crystal  space group  method  result  experimental value
A15 V3Ir  Pm-3n  DFT-r2SCAN  300 K volume 13.54 Å³/atom; crystal density (300 K) 10.58 g/cm3; bulk modulus K_0 in the static approximation 256 GPa; volumetric elastic modulus at 0 K 253 GPa; volumetric elastic modulus at 300 K 250 GPa; isobaric heat capacity at 300 K 93.2 J/(mol K)  volume = 13.70 Å³/atom (diffraction)
YF3  Cmcm  DFT-r2SCAN  heat capacity at 50 K and constant volume 10.0 J/(mol K); heat capacity at 100 K and constant volume 36.4 J/(mol K); heat capacity at 200 K and constant volume 71.2 J/(mol K); heat capacity at 298 K and constant volume 84.8 J/(mol K); heat capacity at 600 K and constant volume 95.6 J/(mol K); heat capacity at 1000 K and constant volume 98.4 J/(mol K)  YF3 (Pnma): heat capacity = 86.9 J/(mol K) (298 K)